First-principles data

## orthorhombic GaScTe3 (space group Pnma)
r²SCAN+rVV10 results
energy above the convex hull: 0.0 meV per atom
atomisation energy per atom: 3.87 eV atom⁻¹
mass density: 5.24 g cm⁻³
spin-orbit-corrected formation energy per atom: -0.911 eV atom⁻¹

## rhombohedral SnCaF6 (space group R-3)
DFT-r2SCAN results
single-axis rms displacement u_rms (Ca, 0 K): 0.050 Å
single-axis rms displacement u_rms (Sn, 0 K): 0.038 Å
single-axis rms displacement u_rms (F, 0 K): 0.075 Å

## marcasite-type nickel diselenide (space group Pnnm), Pt_Ni center, 1/8 substitution
DFT (LDA) results
remark: doubtful: it includes the strain energy of another functional's geometry
substitution energy E_sub: 0.21 eV

## monoclinic Ni4Sc (space group C2/m)
DFT-r2SCAN results
plasma frequency ωp: 3.47 eV
rms band velocity at the Fermi level: 2.73 ×10⁵ m/s
ρ0λ product: 12.8 ×10⁻¹⁶ Ω m²
lowest plasma frequency ωp: 3.21 eV
ωp,max: 3.68 eV
ρλ product along the best axis: 11.4 ×10⁻¹⁶ Ω m²

## stannite-type HgCu2GeTe4
DFT-PBEsol results
mean atomic volume: 28.0 Å³/atom

## alpha-aluminum oxide, C_Al–C_Al
PBE0 results
remark: the host may rearrange around C_Al–C_Al(0); C_Al–C_Al(0) may not be converged
pairing energy ((C_Al-C_Al)^0 formed from C_Al^0 + C_Al^0, energy cost of separating the pair): 5.31 eV

## cubic Ru2SiGe (space group Fm-3m)
optPBE-vdW results
density of states within about 0.4 eV of the Fermi energy: 0.230 states/eV per atom
total energy with respect to the P-3m1-ordered phase: 13.66 meV per atom

## monoclinic TaSrON2 (space group C2/m)
DFT-r2SCAN results
average volume of strontium atoms by Bader partitioning: 18.2 Å3
average volume of tantalum atoms by Bader partitioning: 11.4 Å3
average volume of oxygen atoms by Bader partitioning: 19.4 Å3
average volume of nitrogen atoms by Bader partitioning: 15.0 Å3

## (110)-oriented cubic Au27YLi26 surface (space group Pm-3m), slab: large
DFT-r2SCAN results
r²SCAN adsorption energy of H: -0.15 eV
r²SCAN adsorption energy of S: -1.56 eV
r²SCAN adsorption energy difference ΔE_H* − ΔE_S*: 1.41 eV

## I-42d CuAlSe2(103)/I-42d AgAlS2(103) interface, coincidence cell 2
r²SCAN+rVV10 with HSE06 band edges results
remark: not checked against measurements
Ev(CuAlSe2) - Ev(AgAlS2): 1.04 eV
Ec(CuAlSe2) - Ec(AgAlS2): 0.16 eV

## orthorhombic Co2Ir3Zn3 (space group Pmmm), superlattice with a 1 + 1 repeat
DFT-PBEsol results
net magnetization: 0.43 μB/atom

## cubic boron phosphide
DFT (LDA) results
calculated energy gap: 1.18 eV
experiment: band gap 2.1 eV

## orthorhombic Y4GeSi3 (space group Pmm2)
DFT-r2SCAN results
B0: 91 GPa

## LaY6Te8 (space group Fm-3m)
r²SCAN+rVV10 results
number of 5p electrons per tellurium atom in filled states: 4.5
mean energy of the filled tellurium 5p states measured from the Fermi level: -4.13 eV

## hexagonal LaHTe (space group P-6m2)
DFT-r2SCAN results
11 component of the elastic stiffness tensor in Voigt notation: 118 GPa
12 component of the elastic stiffness tensor in Voigt notation: 36.0 GPa
13 component of the elastic stiffness tensor in Voigt notation: 33.9 GPa
33 component of the elastic stiffness tensor in Voigt notation: 128 GPa
44 component of the elastic stiffness tensor in Voigt notation: 47.1 GPa

## ceria (cerium dioxide)
DFT-PBEsol results
mean atomic volume: 13.1 Å³/atom
experiment: volume 13.19 Å³/atom (295 K, diffraction)